{"compound": "K2Ag2NiCl6", "space_group": "C2/m", "method": "r2SCAN+U+rVV10", "theoretical least direct gap [eV]": 2.52}
{"compound": "Cd₂BaO₃", "space_group": "Pmmn", "method": "HSE06 hybrid DFT", "theoretical least direct gap [eV]": 2.49}
{"compound": "CuBiS₃", "space_group": "Pnma", "method": "HSE06 hybrid DFT", "theoretical least direct gap [eV]": 1.09, "theoretical band gap with spin-orbit coupling [eV]": 0.26, "theoretical least direct gap with spin-orbit coupling [eV]": 0.26}
{"compound": "AlCdSbSe", "space_group": "I2₁2₁2₁", "method": "HSE06 hybrid DFT", "theoretical least direct gap [eV]": 1.35}
{"compound": "CrBeSm₃S₇", "space_group": "P6₃", "method": "r2SCAN meta-GGA", "remark": "4f levels left out", "theoretical least direct gap [eV]": 1.46}
{"compound": "C₉H₃BCl₄F₂N₂", "space_group": "P1̄", "method": "HSE06 hybrid DFT", "theoretical least direct gap [eV]": 2.04, "theoretical band gap with spin-orbit coupling [eV]": 2.00}
{"compound": "ReRb₃O₅", "space_group": "P1̄", "method": "r2SCAN0", "theoretical least direct gap [eV]": 5.40, "density [g/cm³]": 4.49}
{"compound": "Sr2MgCl6", "space_group": "P21/c", "method": "HSE06 hybrid DFT", "theoretical least direct gap [eV]": 6.97, "theoretical band gap with spin-orbit coupling [eV]": 6.96}
{"compound": "vanadium(III) fluoride", "space_group": "I4₁/a", "method": "HSE06 hybrid DFT", "theoretical least direct gap [eV]": 3.00}
{"compound": "IrBa₂O₄", "space_group": "P4/mmm", "method": "HSE06 hybrid DFT", "theoretical least direct gap [eV]": 2.40, "observed": "IrBa2O4 (I4/mmm): band gap = 0.11 eV (film, 295 K, optical absorption edge)"}
{"compound": "V₃Ni₂Ca₃O₁₂", "space_group": "I4̄2d", "method": "HSE06 hybrid DFT", "theoretical least direct gap [eV]": 1.99}
{"compound": "N₂H₈Se₂", "space_group": "Amm2", "method": "HSE06 hybrid DFT", "theoretical least direct gap [eV]": 2.20, "theoretical band gap with spin-orbit coupling [eV]": 1.36}
{"compound": "layered RhLiO₂", "method": "GW (G₀W₀@r2SCAN)", "theoretical least direct gap [eV]": 3.16, "quasiparticle weight at valence top": 0.73, "quasiparticle weight at conduction bottom": 0.75, "theoretical band gap with spin-orbit coupling [eV]": 3.14, "theoretical least direct gap with spin-orbit coupling [eV]": 3.16}
{"compound": "Ag₉K₃Sb₄S₁₂", "space_group": "I4̄", "method": "r2SCAN meta-GGA", "theoretical least direct gap [eV]": 2.07}
{"compound": "BaAl4O7", "space_group": "Pnma", "method": "HSE06 hybrid DFT", "theoretical least direct gap [eV]": 6.13, "theoretical band gap with spin-orbit coupling [eV]": 6.03}
{"compound": "In₂AgLiSe₄", "space_group": "I4̄", "method": "HSE06 hybrid DFT", "theoretical least direct gap [eV]": 1.81, "theoretical band gap with spin-orbit coupling [eV]": 1.73}
{"compound": "GaPb₂LiBr₆", "space_group": "R3", "method": "HSE06 hybrid DFT", "theoretical least direct gap [eV]": 3.31, "theoretical band gap with spin-orbit coupling [eV]": 2.23, "theoretical least direct gap with spin-orbit coupling [eV]": 2.50}
{"compound": "LiSnPO₅H", "space_group": "P1̄", "method": "HSE06 hybrid DFT", "theoretical least direct gap [eV]": 4.17}
{"compound": "C10H16O4S2", "space_group": "P-1", "method": "HSE06 hybrid DFT", "theoretical least direct gap [eV]": 4.88, "theoretical band gap with spin-orbit coupling [eV]": 4.76}
{"compound": "TeSe2", "space_group": "R-3m", "method": "GW (G₀W₀@HSE06)", "theoretical least direct gap [eV]": 0.46, "quasiparticle weight at valence top": 0.75, "quasiparticle weight at conduction bottom": 0.77, "theoretical band gap with spin-orbit coupling [eV]": 0.33, "theoretical least direct gap with spin-orbit coupling [eV]": 0.33}
{"compound": "C₁₂H₈Cl₂O₉Pb₂S₂", "space_group": "P1̄", "method": "r2SCAN+rVV10", "theoretical least direct gap [eV]": 3.30, "theoretical band gap with spin-orbit coupling [eV]": 3.10}
{"compound": "MnTlAsI₆", "space_group": "P312", "method": "HSE06 hybrid DFT", "theoretical least direct gap [eV]": 2.42, "theoretical band gap with spin-orbit coupling [eV]": 2.13}
{"compound": "Cs3La2AcS6", "space_group": "C2/m", "method": "HSE06 hybrid DFT", "theoretical least direct gap [eV]": 3.49, "theoretical band gap with spin-orbit coupling [eV]": 3.34, "theoretical least direct gap with spin-orbit coupling [eV]": 3.44}
{"compound": "AgFe2Cl8", "space_group": "C2/m", "method": "HSE06 hybrid DFT", "theoretical least direct gap [eV]": 1.24}